First-principles data

Crystal; Symmetry; System; Theory; Remark; Result; observed
chalcostibite copper antimony disulphide; -; under an applied pressure of 2 GPa; PET-OMat-S (machine-learned potential); -; "mean lattice thermal conductivity at 300 K 2.928 W/(m K); mean lattice thermal conductivity at 300 K with a single isotope of each element 2.939 W/(m K)"; CuSbS2 (Pnma) at ambient pressure: thermal conductivity = 1.5 W/(m K) (300 K)
Ti2FeCu; P4/mmm, #123; -; DFT-r2SCAN; -; elastic Debye temperature 424.8 K; -
Sc4NiCu2Ag; R-3m, #166; -; DFT-r2SCAN; -; "mean Bader charge (Sc) 1.50 e; mean Bader charge (Ni) -1.80 e; mean Bader charge (Cu) -1.36 e; mean Bader charge (Ag) -1.48 e"; -
Ba2SrCaS4; P2/m, #10; -; DFT-r2SCAN; -; energy of formation -2.41 eV per atom; -
Sc3TiRh4SbTe3; P-43m, #215; H_i; r²SCAN+rVV10, against HSE06's band edges; -; "defect's donor level, below the conduction-band bottom 0.67 eV; defect's acceptor level, above the valence-band top 0.55 eV; defect's deepest level, from the nearer band edge 0.55 eV; formation energy of interstitial H⁺ at the valence-band top 1.36 eV"; -
Cu3VS3Se; R3m, #160; -0.75% strain applied along the [11-20] axis; DFT-r2SCAN; -; "lowest optical phonon at the zone centre (negative if imaginary) 87.33 cm⁻¹; mean electronic relative permittivity 7.096; long-wavelength refractive index (mean over directions) 2.664"; -
Rb2KHgF5; Immm; -; r²SCAN + SOC; -; "valence spin splitting 0.00 meV; valence spin splitting coefficient α 0.00 eV Å; conduction spin splitting 0.00 meV; conduction spin splitting coefficient α 0.00 eV Å"; -
La3Pt4In4; Immm; -; DFT-r2SCAN; -; "shear modulus 21.4 GPa; Young's modulus 59.8 GPa; Poisson ratio 0.40; density 10.7 g/cm³; hydrostatic bulk modulus 97.4 GPa; universal anisotropy index 3.4"; -
TaNbO4; C2/m, #12; -; DFT-r2SCAN; -; energy of formation -2.82 eV per atom; -
Ru2AuZn9; P4/mmm; 99Ru Mössbauer spectrum; DFT-r2SCAN; -; "isomer shift against Ru metal (Ru) -0.69 mm/s; quadrupole coupling (Ru) -0.08 mm/s; field gradient Vzz (Ru) -0.98 ×10²¹ V/m²; field gradient's asymmetry (Ru) 0.00"; -
Hf3Ge2 (100) [P4/mbm]/PtCoO2 (0001) [R-3m]; -; -; r²SCAN+rVV10; -; "work of separation 6.23 J/m²; shortest distance across 2.45 Å; contact potential -1.82 eV"; -
Pd2CuAg; P4/mmm; -; DFT-r2SCAN; -; volume 14.7 Å³ per atom; -
MgZn11Mo12O48; C2; -; r²SCANh; -; energy of formation -2.01 eV per atom; -
Sr2GaNbO6(0 0 1); I4/m, #87; top layer Sr2O2, then GaNbO4 and, on the other side, top layer GaNbO4, then Sr2O2; DFT-r2SCAN; -; "mean surface energy 1.28 J/m²; filled surface states above valence top 0.82 eV; mean tensile surface stress averaged over directions 2.4 N/m"; -
zincblende zinc monosulfide; -; +2% (110) biaxial strain; evGW0@r²SCAN; -; computed smallest direct gap 3.497 eV; unstrained ZnS (sphalerite, F-43m): band gap = 3.54 eV (298 K)
WMoSe2S2; P-6m2, #187; Nb_Mo; DFT-HSE06; -; "transition level above valence band (0/-1) 0.09 eV; transition level below conduction band (0/-1) 1.17 eV"; -
antimony(III) oxide fluoride; P21, #4; -; rVV10; -; volume 16.2 Å³ per atom; SbOF (Pnma): volume = 16.62 Å³/atom (diffraction)
Zr3Ta3N(1 1 0); Fd-3m, #227; top layer half a layer of Ta, then 2 Zr and, on the other side, top layer half a layer of Ta, then Zr2Ta3N; DFT-r2SCAN; -; "mean surface energy 2.14 J/m²; mean tensile surface stress averaged over directions 2.3 N/m"; -
RbSb2; C2/m; -; r²SCAN + SOC; The undoped crystal's own electrons and holes change the coefficient by 10 μV/K or more up to 10¹⁸ per cm³ at 600 K and up to 10¹⁹ at 900 K, and the second set's often at heavier doping and lower temperature too. Those values, of which some even have their sign reversed, hang on the gap, and on giving electrons and holes the same relaxation time. r2SCAN usually makes a gap too narrow. HSE06 gives these bands a gap of 0.83 eV; "undoped Seebeck coefficient with scattering by density of states (300 K) -606 μV/K; undoped Seebeck coefficient with scattering by density of states (600 K) -66 μV/K; undoped Seebeck coefficient with scattering by density of states (900 K) 45 μV/K"; -
Bi2ZnF12; P-1, #2; -; r²SCAN+rVV10; -; "nearest neighbours (Bi–F) 1.96 Å; nearest neighbours (Zn–F) 2.01 Å"; -
Cs2CaGeCl6; Fm-3m; -; DFT-HSE06; -; computed band gap 4.71 eV; -
film of BaNbO3 (110) [Pm-3m] on CaO (100) [Fm-3m]; -; -; r²SCAN+rVV10 with HSE06 band edges; this method failed a lab check: a barrier's change between two metals on one substrate; "electron barrier 1.42 eV; hole barrier 3.89 eV"; -
Zr2TiNi2; P4/mbm, #127; -; DFT-r2SCAN; -; "field gradient Vzz (Zr) 1.68 ×10²¹ V/m²; field gradient's asymmetry (Zr) 0.35; quadrupole coupling size (Zr) 7.16 MHz; highest NQR line (Zr) 2.10 MHz; field gradient Vzz (Ti) 1.56 ×10²¹ V/m²; field gradient's asymmetry (Ti) 0.03"; -
SrNi10P6; Pnma; -; DFT-r2SCAN; -; volume 13.0 Å³ per atom; volume = 13.30 Å³/atom (diffraction)